Simulation summary

| compound | space group | case | theory | remark | result | experimental value |
|---|---|---|---|---|---|---|
| Pd2CuAl | P4/mmm | - | r2SCAN | - | interband imaginary permittivity ε″ at 0.5 eV 36; interband imaginary permittivity ε″ at 0.75 eV 49; interband imaginary permittivity ε″ at 1 eV 49; interband imaginary permittivity ε″ at 1.25 eV 43; interband imaginary permittivity ε″ at 1.5 eV 29; interband imaginary permittivity ε″ at 2 eV 18 | - |
| cubic Lu2Pd2O7 | #227 | - | r2SCAN | - | electron DOS mass m_de 1.8 mₑ; 300 K effective density of conduction-band states N_C 6e+19 cm⁻³; energy distance from the lowest conduction band to the next 0.00 eV; effective mass of holes 1.9 mₑ; valence-band density-of-states effective mass 5.7 mₑ; effective DOS N_v (T = 300 K) 3.4e+20 cm⁻³ | - |
| hexagonal Ta2Mo3C2N3 | #187 | - | HSE06 | - | calculated bandgap energy 0.00 eV | - |
| MgZrGa2 | P4/mmm | - | PBEsol | - | electronic density of states near the Fermi level (within about 0.2 eV) 0.308 states/eV per atom; ⟨v_F⟩ 7.070 10⁵ m/s; modulus of rigidity (Hill average) 64.13 GPa; E_Hill 156.5 GPa; second-order elastic constant C11 166.1 GPa; second-order elastic constant C12 41.53 GPa | - |
| monoclinic C3H5Cl3MnN2 | #15 | - | r²SCAN+rVV10 | - | electron band mass 10.00 mₑ | - |
| rhombohedral Ba3P | #166 | - | r²SCAN+rVV10 | - | P-site V_zz 1.11 ×10²¹ V/m²; P-site field-gradient asymmetry parameter 0.00 | - |
| tetragonal Hf2TiSi2 | #127 | - | r2SCAN | - | mass per unit volume 8.92 g/cm³; formation energy with respect to competing phases 29 meV/atom; cohesive energy per atom 6.19 eV/atom; density of states at the Fermi level 0.37 per eV per atom | - |
| orthorhombic InGaAlP3 | #36 | - | SevenNet-l3i5 (machine-learned potential) | without LO-TO splitting | maximum zone-center phonon frequency (no LO-TO splitting) 402 cm⁻¹ | - |
| cubic CaRhPdIn | #216 | - | r2SCAN | - | absorption cross section per unit volume of a small sphere in water from 400 to 700 nm 23 μm²/μm³; absorption cross section per unit volume of a small sphere in water from 700 to 1350 nm 6.9 μm²/μm³ | - |
| triclinic RbB3S5 | #1 | on the lattice of KB3S5 | r2SCAN | - | lowest optical phonon frequency at Γ (imaginary shown as negative) 68.35 cm⁻¹; ε_∞ (isotropic average) 4.105; directionally averaged long-wavelength refractive index 2.026 | - |
| CsInBr2 | C2/c | (001) surface, 16.7 Å film | HSE06 | - | surface ionization potential 4.79 eV | - |
| trigonal LiCrS2 | #164 | - | r2SCAN | - | largest spin magnetic moment in an atom-centered sphere 2.72 μ_B | ordered moment 2.26 μB (for Cr, by neutron scattering) |
| Zr2Mo2CrC5 | R3m | - | SevenNet-l3i5 (machine-learned potential) | - | volume 11.0 A^3/atom | - |
| rhombohedral Ca2Rh3Al | #166 | - | r2SCAN | - | hyperbolic bandwidth 0.00 eV; average imaginary part of the interband relative permittivity (800–2500 nm) 41 | - |
| monoclinic ordered Sn0.3125Ge0.25Si0.4375 | #6 | neutral Ge vacancy defect (site 3 of 4), 32-atom cell, from the pure elements | LDA | doubtful: it includes the strain energy of another functional's geometry | energy of formation 0.79 eV | - |
| orthorhombic RbCoPaS3 | #63 | - | r2SCAN | - | average Bader charge of Rb 0.83 e; average Bader charge of Co 0.48 e; average Bader charge of Pa 2.13 e; average Bader charge of S -1.15 e | - |
| GaAl2N3 | P-3m1 | +1% uniaxial strain along [11-20] | r2SCAN | - | a-axis length 2.900 Å; c-axis length 7.102 Å; mass per unit volume 5.287 g/cm³; mean NN distance 2.030 Å; minimum first-shell coordination distance d_min of Ga 2.078 Å; longest Ga bond length in the first coordination shell 2.099 Å | - |
| orthorhombic MoNiRh | #44 | - | r2SCAN | metallic, and in good metals electrons carry most of the heat | Pugh's ductility index (B/G) 2.32; speed of sound (longitudinal) 6.31 km s⁻¹; speed of sound (transverse waves) 3.30 km s⁻¹; mean acoustic wave velocity 3.69 km s⁻¹; characteristic Debye temperature Θ 465 K; minimal lattice thermal conductivity (k_min) 1.3 W m⁻¹ K⁻¹ | - |
| Na2Pb3CeSe6 | C2/m | - | HSE06 | - | calculated bandgap energy 1.34 eV | - |
| orthorhombic PbAl2O4 | #40 | - | HSE06 | - | electronic part of the relative permittivity (ε_el) 3.31; minimum optical phonon frequency at q = 0 48 cm⁻¹; maximum phonon frequency ω_max at Γ (with NAC) 953 cm⁻¹ | - |
| Rb5Nb3OF18 | I4cm | - | r2SCAN | - | energy above the hull (EAH) 0.0 meV/atom; cohesive energy per atom 4.91 eV/atom; mass per unit volume 3.80 g/cm³ | - |
| tetragonal TbNi2Zn9 | #141 | - | r2SCAN | - | mass per unit volume 8.27 g/cm³; formation energy with respect to competing phases -2 meV/atom; density of states at the Fermi level 0.56 per eV per atom | - |
| a-Ge0.17Te0.19Se0.64 | - | - | r²SCAN with HSE06's shift | a learned potential made the glass; this method failed a lab check: Tauc gap, between like materials | calculated optical band gap (Tauc) 1.250 eV | - |
| amorphous Si50N34H16 at 2.310 g/cm³ | - | - | r²SCAN with HSE06's shift | a learned potential made the glass; this method failed a lab check: refractive index | index of refraction at 633 nm 2.619 | - |
| triclinic C16H20N6O8Zn | #2 | - | r²SCAN+rVV10 | - | 2p orbital population per N atom (occupied states) 3.5; occupied N 2p band centre relative to the VBM -4.99 eV; 1s orbital population per H atom (occupied states) 0.5; occupied H 1s band centre relative to the VBM -6.39 eV | - |
| PdAl2F8 | C2/m | - | HSE12s | doubtful: a missing or small moment may come from starting with too little spin, or none | calculated smallest valence-to-conduction band gap at the same k-point 3.018 eV | - |
| monoclinic Li(NH3)At | #4 | - | HSE06 | - | calculated bandgap energy 4.21 eV | - |
| Y3TaO7 | C2221 | - | r2SCAN | - | linear thermal expansion coefficient α_a at 300 K -6.2 10⁻⁶/K; linear thermal expansion coefficient α_b at 300 K 6.3 10⁻⁶/K; linear thermal expansion coefficient along the c axis at 300 K 12.5 10⁻⁶/K | - |
| monoclinic AgSnGeO5 | #15 | - | r2SCAN | - | largest spin magnetic moment in an atom-centered sphere 0.45 μ_B | - |
| tetragonal Ba2Ag4InSn3 | #115 | - | r2SCAN | - | bulk modulus 53 GPa | - |
| orthorhombic Ba2CaWN4(101) | #70 | terminated by Ba over Ca | r2SCAN | - | mean in-plane tensile surface stress 0.4 N/m | - |
| tetragonal ScGeMoO6 | #102 | at 600 K | r²SCAN+U | - | a-axis κ_ph within one 100 nm crystallite 4.6 W m⁻¹ K⁻¹; grain-interior phonon thermal conductivity parallel to b at 100 nm grain size 4.6 W m⁻¹ K⁻¹; single-grain lattice thermal conductivity κ_l (c axis, 100 nm grain) 4.5 W m⁻¹ K⁻¹ | - |